SrLiP (0001) (No. 194) (outermost layer a half layer of Sr, subsurface LiP) was studied in DFT-r2SCAN (remark: The ionisation energy lies outside the usual range, so it may be wrong), where its perpendicular relaxation of the outermost strontium atoms away from the slab's central plane equals -0.41 Å.

Sn₄Pd₂Ni (No. 166) was studied in DFT-r2SCAN, where its λ_dip (reflectance) equals 720 nm and its reflectance at the local minimum of the reflection spectrum equals 59 %.

Within DFT-r2SCAN, PbCaLi (No. 187) is found to have an unscreened plasma frequency of 2.59 eV, a vF,rms of 4.55 ×10⁵ m/s, a ρλ of 35.1 ×10⁻¹⁶ Ω m², a smallest principal plasma frequency of 2.58 eV, a largest principal plasma frequency of 2.60 eV and a product of bulk resistivity and mean free path (ρ0λ) along the optimal axis of 33.6 ×10⁻¹⁶ Ω m².

Within r2SCAN+rVV10, CaSr₃P₃ (No. 198) is found to have an E_f of -1.23 eV per atom.

C7H6ClNO4S (P-1) (-1% uniaxial strain along [001]) was studied in rVV10 (remark: doubtful: the cell may not be fully relaxed), where its unit-cell parameter a equals 6.971 Å, its b-axis length equals 8.117 Å, its theoretical density equals 1.819 g/cc and its average lateral strain equals 0.278 %. In the lab, C7H6ClNO4S (P-1) shows a = 6.975, b = 8.231, c = 8.789 Å (298 K, on the paper's own axes).

MoZnCu₂La₄O₁₂ (No. 12) was studied in DFT-HSE06, where its calculated electronic band gap equals 3.40 eV.

Sc2Ti6N7 (Fm-3m) was studied in DFT-PBEsol, where its mean atomic volume equals 10.4 Å3/atom.

Within DFT-r2SCAN, AuCo₄Cu₅Ca₂Ge₄O₂₄ (No. 16) is found to have a bulk modulus B of 220 GPa.

Within r2SCAN + SOC, CsSb(AsO4)2 (P-3) is found to have a SOC-induced valence-band spin splitting of 0.00 meV, a valence-band spin-splitting coefficient α of 0.00 eV Å, a conduction-band spin splitting Δc of 0.00 meV and a spin-splitting strength α in the conduction band of 0.00 eV Å.

TiSr₂GeO₆ (No. 225) was studied in DFT-r2SCAN, where its energy offset between the first and second valence bands equals 0.00 eV.

PdCo2PtSn2 (P3m1) (on the lattice of PdCo2PtGe2) was studied in DFT-r2SCAN, where its mean density of states in a window of roughly ±0.2 eV centred on EF equals 0.622 states/eV per atom, its C11 equals 457.9 GPa, its C12 equals 294.1 GPa, its C13 equals 230.4 GPa, its C33 equals 219.1 GPa and its C44 equals 68.82 GPa.

Within r2SCAN+rVV10 with HSE06 band edges, a terbium dopant on a zinc site (Tb_Zn) in Zn₄TeSe₃ (No. 215) (in the growth that favours it most) is found to have a defect formation energy with EF halfway between the VBM and CBM of 1.34 eV.

PbO (P212121) was studied in DFT-r2SCAN, where its mh* (∥ b) equals 1.1 m0, its effective hole mass along the crystallographic c axis equals 1.5 m0 and its a-axis hole mass mh,a equals 2.2 m0.

PtAg₂F₈ (No. 12) was studied in DFT-r2SCAN (remark: has imaginary modes; may be too low, without LO-TO splitting), where its maximum phonon wavenumber equals 592 cm^-1.

Zn₆Au₅Ag (No. 65) was studied in DFT-r2SCAN, where its ε1 at 633 nm equals -12 and its imaginary part of the dielectric function at 633 nm equals 10.

Sb4Se3S3 (Pmc21) was studied in r2SCAN+rVV10, where its dω_max/dP equals 0.6 cm-1/GPa, its Gruneisen parameter of the highest phonon mode equals 0.05, its lowest Grüneisen parameter among modes from 50 cm-1 upward equals -0.23 and its bulk modulus (K) equals 27 GPa.

Within DFT-r2SCAN, NbAgO₃ (No. 80) is found to have a mean atomic volume of 15.6 Å3/atom. Measurements on NbAgO3 (Pbcm) find a volume of 12.15 Å³/atom (292 K, diffraction).

Ga₃InP₃As (No. 156) was studied in DFT-HSE06 (remark: doubtful: it includes the strain energy of another functional's geometry), where its E_f equals -0.42 eV per atom.

A lithium dopant on a strontium site (Li_Sr) in GaLaSrO₄ (No. 107) was studied in r2SCAN with HSE06 band edges, where its zero-phonon transition energy for electron capture by the q = 0 defect equals 3.69 eV, its relaxation energy for electron capture in charge state 0 equals 1.16 eV, its mean energy of the phonons coupled to electron capture by a center of charge 0 equals 42 meV, its lower-bound Huang-Rhys factor for capture of an electron by the defect with charge 0 equals 27.5, its classical barrier for nonradiative electron capture in the 0 charge state equals 1.38 eV and its vertical emission energy for radiative electron capture by the 0 state equals 2.53 eV.

Within r2SCAN+rVV10, non-crystalline Ge₂₅As₄₅Se₃₀ (remark: a learned potential made the glass) is found to have a density (d) of 4.703 g/cc, a Young's modulus of elasticity of 29.343 GPa, an average coordination number of 2.946, an average bond length of 2.453 Å and a formation energy E_f of -0.022 eV per atom.

Within DFT-PBEsol, EuPtSn2Si (I4mm) is found to have a theoretical density of 9.114 g/cc, an avg. NN distance rNN of 2.657 Å, a unit-cell parameter a of 4.609 Å, a cell length c of 10.51 Å and an average Eu-site bond length (17 nearest neighbors) of 3.501 Å.

Within DFT-r2SCAN, NbAl₃O₆ (No. 11) is found to have a net magnetic moment μ of 0.00 Bohr magnetons per atom.

Pd₃Rb₂Te₄ (No. 69) (temperature: 300) was studied in Boltzmann equation in r2SCAN, where its r²SCAN-calculated mean κph at 300 K equals 0.53 W/m·K, its κ_lat along the lowest-conductivity axis (T = 300 K, BTE, r²SCAN) equals 0.24 W/m·K, its max-to-min anisotropy ratio of the phonon thermal conductivity at 300 K from r²SCAN BTE calculations equals 2.94, its average phonon broadening relative to mode frequency at 300 K from the BTE with the r2SCAN functional equals 3.40 % and its Wigner coherence term as a fraction of the total lattice thermal conductivity at 300 K (r2SCAN, Boltzmann transport) equals 13.00 %.

Ga₂Zn₃Cu₆ (No. 12) was studied in DFT-r2SCAN, where its mean atomic volume equals 13.1 Å3/atom.

Sr2CrMn2P2O2 (I4/mmm) was studied in DFT-r2SCAN, where its site magnetic moment (max.) equals 3.68 μ_B, its magnetization equals 0.00 T and its min(E_non-FM) − EFM equals -379 meV per magnetic atom.

Within r2SCAN+rVV10, BaSeS₂ (No. 15) is found to have a Vzz at the Ba nucleus of 11.9 ×10²¹ V/m², a barium electric field gradient (EFG) asymmetry parameter of 0.03, an absolute value of eQV_zz/h at the barium nucleus of 68.0 MHz, a highest-frequency Ba NQR line of 34.0 MHz, a Vzz at the Se nucleus of -56.5 ×10²¹ V/m² and a selenium electric field gradient (EFG) asymmetry parameter of 0.42.

Within DFT-r2SCAN, IrSc₆Te₂ (No. 189) is found to have a Sc 3d PDOS at EF (states/eV/Sc atom) of 1.13, an Ir 5d PDOS at EF (states/eV/Ir atom) of 0.42, a Te 5s PDOS at EF (states/eV/Te atom) of 0.006 and a Te 5p PDOS at EF (states/eV/Te atom) of 0.057.

Within DFT-PBEsol, the (110) surface of V2Pd3 (I4/mmm) (5.7 Å film) is found to have a specific surface energy of 2.35 J m-2.

GaBeF₅ (No. 15) was studied in DFT-r2SCAN, where its energy above the convex hull equals 10 meV per atom, its cohesive energy (E_coh) equals 4.73 eV per atom and its theoretical density equals 3.43 g/cc.

Within DFT-HSE06, Bi₂GeO₅ (No. 36) (+1% biaxial strain in the (100) plane) is found to have a calculated electronic band gap of 3.65 eV. Experiment gives Bi2GeO5 (orthorhombic, Cmc21) an optical gap of 3.35 eV (powder, nanostructure, from absorption edge near 370 nm, nanosheet microflowers, UV-vis diffuse reflectance).

Within DFT-PBEsol, a neutral vacancy on the hafnium sublattice (V_Hf) (next to 6 Hf, 4 Ni and 5 Si) in NiPdHf₃Si₃ (No. 38) (48-atom cell, from the pure elements) is found to have a formation energy of 3.96 eV.

AuNiHfSi₂ (No. 119) was studied in r2SCAN-L, where its calculated electronic band gap equals 0.00 eV.